Calculated properties

Formula  Space group  Case  Method  Remark  Result  lab value
trirutile-type MgBi2O6  -  substitutional Au impurity at the Bi site (Au(Bi)), site fraction 1/8  hybrid DFT (HSE06)  -  theoretical widest gap near the Fermi level 1.496 eV; theoretical gap between filled and empty levels 1.496 eV  undoped MgBi2O6 (trirutile, P42/mnm): band gap = 1.61 eV
tetragonal K2CaMgAs2  P-4m2  substitutional Si impurity at the As site (Si(As)), site fraction 1/8  DD-r2SCANH  -  theoretical widest gap near the Fermi level 1.487 eV; theoretical gap between filled and empty levels 1.487 eV; net spin moment of the cell 1 μB; largest spin moment on one atom 0.464 μB  -
monoclinic InGa6As6Sb  Cm  -  hybrid DFT (HSE06)  -  theoretical widest gap near the Fermi level 0.282 eV; theoretical gap between filled and empty levels 0.282 eV  -
In6N5As  Cm  neutral N vacancy (site 3 of 3), 36-atom cell  hybrid DFT (HSE06)  -  theoretical widest gap near the Fermi level 0.813 eV; theoretical gap between filled and empty levels 0.000 eV  -
monoclinic Zn2SeTe  Cm  -  hybrid DFT (HSE06)  -  theoretical widest gap near the Fermi level 1.997 eV; theoretical gap between filled and empty levels 1.997 eV  ZnSe0.5Te0.5 (alloy, F-43m): band gap = 2.12 eV
monoclinic K2Mn3S4  P2/c  neutral Mn monovacancy (V(Mn)) (site 2 of 2), 36-atom host supercell  r2SCANh  not the ground state  theoretical widest gap near the Fermi level 1.905 eV; net spin moment of the cell 53 μB; largest spin moment on one atom 4.416 μB  -
cubic potassium zinc fluoride  -  substitutional Na impurity at the K site (Na(K)), site fraction 1/8  HSE06@PBE  -  theoretical widest gap near the Fermi level 6.235 eV; theoretical gap between filled and empty levels 6.235 eV  -
tetragonal indium sulfide  I41/amd  substitutional Hg impurity at the In site (Hg(In)) (site 2 of 3), site fraction 1/16  DFT (PBEsol)  -  theoretical widest gap near the Fermi level 0.977 eV; theoretical gap between filled and empty levels 0.000 eV  undoped In2S3 (β, I41/amd): band gap = 2.0 eV (direct)
tetragonal YSc2In3N6  P4/mmm  neutral Sc monovacancy (V(Sc)), 48-atom host supercell  hybrid DFT (HSE06)  doubtful: the moment doesn't fit the electron count, so bands are partly filled on this k-mesh  theoretical widest gap near the Fermi level 1.110 eV; theoretical gap between filled and empty levels 0.000 eV; net spin moment of the cell 2 μB; largest spin moment on one atom 0.276 μB  -
CaWO4  I41/a  Fe substituting for W, 25% Fe  PBE0  -  theoretical widest gap near the Fermi level 4.262 eV; theoretical gap between filled and empty levels 4.262 eV; net spin moment of the cell 2 μB; largest spin moment on one atom 1.518 μB  -
rhombohedral bismuth selenide  -  -  hybrid DFT (HSE06)  -  theoretical widest gap near the Fermi level 0.821 eV; theoretical gap between filled and empty levels 0.821 eV  band gap = 0.3 eV (quintuple-layer structure, ARPES)
GaGeO3  P-31m  Al substituting for Ga, 1 in 6  hybrid DFT (HSE06)  -  theoretical widest gap near the Fermi level 4.129 eV; theoretical gap between filled and empty levels 4.129 eV  -
orthorhombic Pb4SSe2Te  Cmmm  neutral Se monovacancy (V(Se)), 32-atom host supercell  HISS  -  theoretical widest gap near the Fermi level 0.482 eV; theoretical gap between filled and empty levels 0.482 eV  -
tetragonal gallium arsenide  P42/mnm  substitutional Bi impurity at the As site (Bi(As)), site fraction 1/16  hybrid DFT (HSE06)  -  theoretical widest gap near the Fermi level 1.057 eV; theoretical gap between filled and empty levels 1.057 eV  undoped GaAs (phase not stated): band gap = 1.4 eV (cesiated surface)
Sr3Al2P4  C2/c  Ti substituting for Al, 12.5% Ti  BLYP  -  theoretical widest gap near the Fermi level 1.145 eV; theoretical gap between filled and empty levels 0.141 eV  -
Rb2Si2Se5  C2/c  neutral Se vacancy (site 3 of 6), 36-atom cell  DFT (LDA)  -  theoretical widest gap near the Fermi level 2.177 eV; theoretical gap between filled and empty levels 2.177 eV  -
Na2PdS2  Cmc21  Cd substituting for Na (7-fold site), 1 in 12  AM05  -  theoretical widest gap near the Fermi level 0.806 eV; theoretical gap between filled and empty levels 0.000 eV  -
Cd2Zn2S3Se  P2  I substituting for Se, 1 in 4  DFT (LDA)  -  theoretical widest gap near the Fermi level 0.940 eV; theoretical gap between filled and empty levels 0.000 eV  -
orthorhombic indium monosulfide  Pnnm  -  optB88-vdW  -  theoretical widest gap near the Fermi level 1.340 eV; theoretical gap between filled and empty levels 1.340 eV  band gap = 2.07 eV (β, orthorhombic, indirect)
triclinic In6TiGa11Sb18  P1  -  hybrid DFT (HSE06)  -  theoretical widest gap near the Fermi level 0.772 eV; theoretical gap between filled and empty levels 0.772 eV; largest spin moment on one atom 0.980 μB  -
rhombohedral Al5As2Sb3  R3m  neutral Al monovacancy (V(Al)) (site 1 of 5), 40-atom host supercell  DD-r2SCANH  -  theoretical widest gap near the Fermi level 0.807 eV; theoretical gap between filled and empty levels 0.000 eV  -
Zn8S3Se2Te3  Pm  neutral Te vacancy (site 2 of 3), 32-atom cell  DD-r2SCANH  -  theoretical widest gap near the Fermi level 2.105 eV; theoretical gap between filled and empty levels 2.105 eV  -
monoclinic nickel diselenite  C2/c  substitutional Ga impurity at the Ni site (Ga(Ni)), site fraction 1/4  HISS  -  theoretical widest gap near the Fermi level 3.567 eV; theoretical gap between filled and empty levels 1.099 eV; net spin moment of the cell 1 μB; largest spin moment on one atom 1.802 μB  -
orthorhombic RbB2NbO6  Pmn21  substitutional Ta impurity at the Nb site (Ta(Nb)), site fraction 1/4  hybrid DFT (HSE06)  -  theoretical widest gap near the Fermi level 4.832 eV; theoretical gap between filled and empty levels 4.832 eV  -
monoclinic strontium dialuminate  C2/c  substitutional Ni impurity at the Al site (Ni(Al)) (site 1 of 2), site fraction 1/8  hybrid DFT (HSE06)  -  theoretical widest gap near the Fermi level 2.888 eV; theoretical gap between filled and empty levels 2.888 eV; net spin moment of the cell 3 μB; largest spin moment on one atom 2.088 μB  SrAl4O7 (C2/c): optical gap = 5.11 eV (powder, doped with 15% Dy3+, combustion synthesis, UV absorption)
tetragonal In4P3As  P-4m2  -  hybrid DFT (HSE06)  -  theoretical widest gap near the Fermi level 1.102 eV; theoretical gap between filled and empty levels 1.102 eV  -
trigonal Mo2SSe2Te  P3m1  neutral S monovacancy (V(S)), 24-atom host supercell  B3LYP  -  theoretical widest gap near the Fermi level 0.743 eV; theoretical gap between filled and empty levels 0.743 eV  -
magnesium metagermanate ilmenite  -  substitutional Mo impurity at the Mg site (Mo(Mg)), site fraction 1/8  DFT (PBEsol)  doubtful: the moment doesn't fit the electron count, so bands are partly filled on this k-mesh  theoretical widest gap near the Fermi level 3.232 eV; theoretical gap between filled and empty levels 0.000 eV  undoped MgGeO3 (Pbca): optical gap = 5.68 eV (polycrystal, 295 K, diffuse reflectance)
monoclinic Cd6Zn2S2AsSe5  Pm  near configuration  PBEsol0  doubtful: the cells may be in different spin or electronic states, so their differences needn't come from the stated change  theoretical widest gap near the Fermi level 0.320 eV  -
ZrSnSe4  -  neutral Se monovacancy (V(Se)) (site 2 of 3) in a sheet, 36-atom host supercell  DFT (LDA)  -  theoretical widest gap near the Fermi level 0.503 eV; theoretical gap between filled and empty levels 0.503 eV  -
rhombohedral ZnIn2TiO6  R3  neutral In monovacancy (V(In)) (site 2 of 2), 40-atom host supercell  hybrid DFT (HSE06)  -  theoretical widest gap near the Fermi level 1.801 eV; theoretical gap between filled and empty levels 1.792 eV; net spin moment of the cell 3 μB; largest spin moment on one atom 0.710 μB  -
rhombohedral Ba2AgO6I  R-3  neutral Ag monovacancy (V(Ag)), 40-atom host supercell  hybrid DFT (HSE06)  -  theoretical widest gap near the Fermi level 2.340 eV; theoretical gap between filled and empty levels 0.000 eV  -